Simulation summary

| Crystal | Symmetry | System | Method | Remark | Result | experiment |
|---|---|---|---|---|---|---|
| Ba2PdNbO6 | Fm-3m | - | r2SCAN | - | mean Bader basin volume (Ba) 21.4 Å³; mean Bader basin volume (Pd) 12.0 Å³; mean Bader basin volume (Nb) 8.8 Å³; mean Bader basin volume (O) 12.3 Å³ | - |
| triclinic CoP₄O₁₂ | P-1 | - | r²SCAN+U | - | shear modulus 22.1 GPa; Young's modulus 43.9 GPa; Poisson ratio -0.01; density 2.72 g/cm³; hydrostatic bulk modulus 12.4 GPa; universal anisotropy index 4.0 | - |
| trigonal SrBaH₃Br | P3m1 | - | r2SCAN | - | distance to the next valence band 2.45 eV | - |
| rhombohedral BaCa₆O₁₇As₄ | R-3m | - | r²SCAN shifted to the HSE06 gap | - | refractive index at long wavelengths 1.75; electronic permittivity 3.06; refractive index at 589 nm 1.77; birefringence at long wavelengths 0.013; birefringence at 589 nm 0.013; Abbe number 48 | - |
| orthorhombic Zn₃HgO₄ | Pmn2₁ | - | r²SCAN+SOC | The undoped crystal's own electrons and holes change the coefficient by 10 μV/K or more up to 10¹⁹ per cm³ at 300 K, up to 10²⁰ at 600 K and up to 10²⁰ at 900 K, and the second set's often at heavier doping and lower temperature too. Those values, of which some even have their sign reversed, hang on the gap, and on giving electrons and holes the same relaxation time. r2SCAN usually makes a gap too narrow. HSE06 gives these bands a gap of 1.22 eV | undoped Seebeck coefficient with scattering by density of states (300 K) -102 μV/K; undoped Seebeck coefficient with scattering by density of states (600 K) -60 μV/K; undoped Seebeck coefficient with scattering by density of states (900 K) -49 μV/K | - |
| rhombohedral VNaK₃Cl₆ | R-3c | - | r²SCAN+U+rVV10 | - | formation energy -2.07 eV per atom | - |
| Fr2KErCl6 | Fm-3m | - | r²SCAN+rVV10 | 4f levels left out | energy above hull 0.0 meV/atom; density 4.25 g/cm³; formation energy with spin-orbit coupling -2.530 eV/atom | - |
| NbPd9Al2 | P4/mmm | - | r2SCAN | - | states at the Fermi level per eV per atom of its element (Nb 4d) 0.43; states at the Fermi level per eV per atom of its element (Pd 4d) 0.31; states at the Fermi level per eV per atom of its element (Al 3p) 0.11 | - |
| Cu2ZnSiSe2.5S1.5 | Pmn21 | random alloy | r2SCAN | - | mixing energy 8.4 meV/atom; interaction parameter 0.072 eV per shared site; density 4.87 g/cm³; volume above Vegard's law 0.0 % | - |
| Li2AgTaSe2S2 | Fmm2 | - | r2SCAN | - | formation energy -1.02 eV per atom | - |
| monoclinic Se₂S | C2 | at 600 K | r²SCAN+rVV10 | - | median free path (heat carriers) 5.1 nm; median speed (heat carriers) 1.9 km/s; median lifetime (heat carriers) 2.4 ps | - |
| alpha-GaO(OH) | Pnma | - | HSE06 | - | calculated least direct gap 5.47 eV; density 5.19 g/cm³; energy above competing phases -5 meV/atom | density = 5.2 g/cm³ (orthorhombic); GaO(OH) (Pnma): band gap = 4.9 eV (nanostructure, UV-vis absorption) |
| C11H9F2NO3 | P21 | - | r²SCAN+rVV10 | - | bulk over shear modulus 2.73; longitudinal sound speed 3.61 km/s; transverse sound speed 1.79 km/s; mean sound speed 2.01 km/s; Debye temperature 283 K; minimum lattice thermal conductivity 0.89 W/(m K) | - |
| SiSe2 | I-42d | P on Si's site, in the growth that favours it most | r²SCAN+rVV10 with HSE06 band edges | further charges may be stable | formation energy with Fermi level at valence band top (charge +1) -0.79 eV; formation energy with Fermi level at valence band top (charge 0) 0.93 eV; formation energy with Fermi level at valence band top (charge -1) 2.78 eV; formation energy with Fermi level at valence band top (charge -2) 6.09 eV; formation energy with Fermi level at valence band top (charge -3) 9.23 eV | - |
| monoclinic GaZnPt | Cm | - | r2SCAN | - | nearest neighbours (Pt–Ga) 2.53 Å; nearest neighbours (Pt–Zn) 2.53 Å | - |
| tetragonal Cu₃YGe | P4mm | - | r2SCAN | - | resistivity from phonons at 300 K (in the basal plane) 22.24 μΩ cm; resistivity from phonons at 300 K (along c) 16.14 μΩ cm; electron-phonon coupling constant λ 0.530; electrons' mean free path at 300 K 5.964 nm | - |
| monoclinic C₁₀H₆N₈ | P2₁/c | - | r²SCAN+rVV10 | - | electron mass (along b) 1.7 m_e; electron mass (along c) 3.0 m_e | - |
| rhombohedral MgB | R-3m | - | r2SCAN | - | spin polarisation of the current, negative for the minority spin 0.00 %; lowest plasma frequency of any direction 4.97 eV; highest plasma frequency of any direction 6.11 eV; resistivity times mean free path 13.7 10⁻¹⁶ Ω m²; resistivity times mean free path, along the best axis 12.3 10⁻¹⁶ Ω m²; resistivity times mean free path, along the worst axis 17.5 10⁻¹⁶ Ω m² | - |
| monoclinic PuCsP₂S₇ | P2₁/c | - | r²SCAN+rVV10 | - | distance to the next valence band of its spin 0.00 eV; distance to the valence top of the other spin 1.07 eV | - |
| La3CuSnSe7 | P63 | - | r²SCAN+rVV10 shifted to the HSE06 gap | - | calculated onset above band gap 0.33 eV; onset of direct absorption at 10 per μm 2.87 eV; direct absorption at 589 nm 0.00 per μm; efficiency of an ideal solar cell 0.5 μm thick by direct absorption 11.1 % | - |
| triclinic V₃TaO₁₀ | P1 | - | r²SCAN+U | - | shear modulus 69 GPa; Young's modulus 174 GPa | - |
| monoclinic GaZnCuSe₃ | Cm | - | r²SCAN+SOC | The undoped crystal's own electrons and holes change the coefficient by 10 μV/K or more up to 10¹⁸ per cm³ at 600 K and up to 10¹⁹ at 900 K, and the second set's often at heavier doping and lower temperature too. Those values, of which some even have their sign reversed, hang on the gap, and on giving electrons and holes the same relaxation time. r2SCAN usually makes a gap too narrow. HSE06 gives these bands a gap of 1.17 eV | undoped conductivity over relaxation time (300 K) 0.00056 ×10¹⁸ per Ω m s; undoped conductivity over relaxation time (600 K) 0.086 ×10¹⁸ per Ω m s; undoped conductivity over relaxation time (900 K) 0.53 ×10¹⁸ per Ω m s | - |
| orthorhombic NH₄AlGeO₄ | Pna2₁ | - | HSE06 | - | calculated band gap 5.87 eV | - |
| LaAgCuAl3 | P-6m2 | - | PET-MAD-S 1.6 (machine-learned potential) | - | elastic constant C44 49.67 GPa; Poisson's ratio (Hill average) 0.282; longitudinal speed of sound in a polycrystal 4.970 km/s; transverse speed of sound in a polycrystal 2.740 km/s; elastic Debye temperature 342.2 K | - |
| Sr2AgO2F2 | I4/mmm | - | r2SCAN | - | elastic constant (C11) 207 GPa; elastic constant (C12) 89.5 GPa; elastic constant (C13) 35.9 GPa; elastic constant (C33) 127 GPa; elastic constant (C44) 27.6 GPa; elastic constant (C66) 59.7 GPa | - |
| tetragonal Ni₄HfMg₃(110) slab | P4/mmm | 10.9 Å film | GAM | - | work function 3.90 eV | - |
| monoclinic C₁₃H₁₃N₃O₂ | P2₁ | - | r²SCAN+rVV10 | - | bulk over shear modulus 2.65; longitudinal sound speed 3.62 km/s; transverse sound speed 1.82 km/s; mean sound speed 2.04 km/s; Debye temperature 290 K; minimum lattice thermal conductivity 0.92 W/(m K) | - |
| TaSe3 | P21/m | - | r²SCAN+D3(BJ) | - | mean spacing of the layers 8.143 Å | - |
| rhombohedral MoLa₆O₁₂ | R-3 | -0.75% biaxial strain in the (10-10) plane | r2SCAN | - | energy relative to the unstrained cell 1.169 meV/atom; mean in-plane stress, positive in tension -1.575 GPa | - |
| tetragonal ZnCdGe₂As₄(110) slab | I-4 | top layer CdGeAs₂, then As, from the bulk band edges | HSE06 | - | surface ionization energy 5.17 eV | - |
| monoclinic HfO2 | P21/c | interstitial Li | r²SCAN, against HSE06's band edges | - | defect's donor level, below the conduction-band bottom 0.51 eV; defect's deepest level, from the nearer band edge 0.51 eV | - |
| triclinic Pb₂Cu₇As₆O₂₄ | P-1 | - | HSE06 | - | calculated least direct gap 3.44 eV; calculated band gap with spin-orbit coupling 3.34 eV | - |